First-principles data

Crystal & Space group & Case & Method & Remark & Result & measured \\
\hline
WTe2 & Pmn21 & - & r2SCAN+rVV10 & - & density 9.23 g/cm3; energy above the convex hull of competing phases -72 meV per atom; cohesive energy per atom 4.58 eV per atom; Fermi-level density of states 0.13 per eV per atom & density 9.43 g/cm³ (orthorhombic, 298 K) \\
Sc$_3$Pd$_7$Si$_4$ & C2/m & - & r2SCAN & - & worst-axis resistivity scaling figure of merit ρ$_0$ × λ 33.1 ×10⁻¹⁶ Ω m² & - \\
Ca$_2$MnNb$_2$O$_8$ & C2/c & - & r2SCAN+U & - & average volume per atom 12.6 Å3/atom & - \\
Ca$_7$AlMo$_8$O$_{32}$ & P1 & - & r2SCAN & - & magnetization M 0.00 Bohr magnetons per atom & - \\
AcInSe$_2$ & P2$_1$/m & fixed AcInTe$_2$ cell & MN15-L & - & calculated E$_g$^dir 1.653 eV & - \\
Rb$_2$Ag$_2$SrI$_6$ & C2/m & - & r2SCAN+rVV10 & - & electric field gradient V$_{zz}$ at Rb -0.99 ×10²¹ V/m²; η of the EFG at Rb 0.10; absolute value of eQV_zz/h at the rubidium nucleus 3.18 MHz; highest-frequency Rb NQR line 1.59 MHz; electric field gradient V$_{zz}$ at Ag 12.7 ×10²¹ V/m²; η of the EFG at Ag 0.32 & - \\
NpSi$_3$ & Pm-3m & - & r2SCAN & - & calculated band gap with SOC 0.00 eV & - \\
Hg5Se4Te & R3m & -3% biaxial strain in the (0001) plane & Stillinger-Weber (force field) & - & E(ε) − E(0) 12.76 meV per atom; direction-averaged in-plane stress σ$_{ip}$ (positive for tension) -2.366 GPa & - \\
amorphous SrTiO3 & - & interstitial Cu, mean over sites & HSE06 & this method failed its lab check; a learned potential made the glass; only 1 of 6 sites gave a value & U_eff (q = +1) 1.72 eV; U_eff (q = 0) -0.54 eV & - \\
Ca2Sn2AsP & P4mm & - & LDA & - & electronic density of states near the Fermi level (within about 0.2 eV) 0.240 states/eV per atom & - \\
Sr$_{16}$LaSc$_{31}$O$_{64}$ & Cm & - & HSE06 & - & calculated band-gap energy 4.46 eV & - \\
AgAl$_5$ & P-3m1 & - & EAM (force field) & - & G$_{Hill}$ 27.66 GPa; Young's modulus E in the Hill approximation 75.06 GPa; C11 127.5 GPa; C12 69.75 GPa; C13 65.57 GPa; C33 128.5 GPa & - \\
RbBaCuCl4 & P21/m & - & r2SCAN+rVV10 shifted to the HSE06 gap & - & optical absorption edge at 1 μm⁻¹ (direct transitions only) 4.69 eV; calculated onset energy in excess of the band gap E$_g$ 0.31 eV; optical absorption edge at 10 μm⁻¹ (direct transitions only) 5.56 eV; linear absorption coefficient (direct transitions, 589 nm) 0.00 per μm; photovoltaic efficiency limit of a 0.5 μm film from direct optical transitions 0.0 % & - \\
I4/mcm Ta2Ni(211) on I4/mmm Ba2PbO4(001) & - & - & r2SCAN+rVV10 with HSE06 band edges & this method failed a lab check: a barrier's change between two metals on one substrate & φ$_{Bn}$ -0.38 eV; φ$_{Bp}$ 2.79 eV & - \\
lacroixite (NaAl(PO$_4$)F) & - & - & r2SCAN shifted to the HSE06 gap & - & long-wavelength index of refraction 1.56; electronic contribution to the dielectric constant 2.44; optical constant n at 589 nm 1.57; static electronic birefringence 0.011; optical birefringence at 589 nm 0.011; Abbe's number 99 & - \\
Zr$_2$Au$_2$In & P4/mbm & - & r2SCAN & - & density 11.14 g/cm3; energy above the convex hull of competing phases 45 meV per atom; cohesive energy per atom 4.70 eV per atom; Fermi-level density of states 0.50 per eV per atom & - \\
Nb2GaC MAX phase & P63/mmc & +1.6% uniaxial strain along [11-20] & PBEsol & - & calculated band-gap energy 0.00 eV & - \\
Sm$_3$GaO$_6$ & Cmc2$_1$ & T/K = 300 & r2SCAN & - & phononic part of the thermal conductivity 5.1 W/m-K; k$_L$ (no isotope scattering) 5.2 W/m-K; phonon thermal conductivity κ$_{ph}$ in grains of size 100 nm 3.1 W/m-K; lattice heat diffusivity 2.2 mm²/s; volumetric heat capacity at constant volume 2.34 MJ/(m³ K); C$_v$-weighted anharmonic phonon linewidth as % of frequency 2.0 & - \\
ZrTa$_5$Nb$_4$ & P4/mmm & - & r2SCAN & - & calculated band-gap energy 0.00 eV & - \\
CaMg2WN4 & Pmn21 & at 600 K & r2SCAN & - & frequency ω at which the normalized cumulative κ$_L$ reaches 50% 61 1/cm; frequency ω at which the normalized cumulative κ$_L$ reaches 90% 203 1/cm & - \\
TiVS$_4$ & P2/m & fixed HfVS$_4$ cell & HISS & - & magnetization M 0.17 Bohr magnetons per atom & - \\
C3H2AgN3O2 & P21/c & - & r2SCAN+rVV10 & - & average volume per atom 11.0 Å3/atom & volume 11.56 Å³/atom (120 K, diffraction) \\
In$_{29.4}$Sn$_{8.8}$O$_{61.8}$ glass & - & - & r2SCAN+rVV10 & a learned potential made the glass & κ$_{min}$ (Cahill-Pohl, 300 K) 0.89 W/m-K; Cahill–Pohl κ$_{min}$ in the high-temperature limit 0.99 W/m-K; longitudinal sound velocity 4.97 km/s; shear-wave velocity V$_S$ 2.48 km/s & - \\
GaAl$_2$N$_3$ & - & (010) film, ≈14-Å-thick layer, film plane {110} in the underlying cubic frame & AM05 & - & ionization potential 5.67 eV & - \\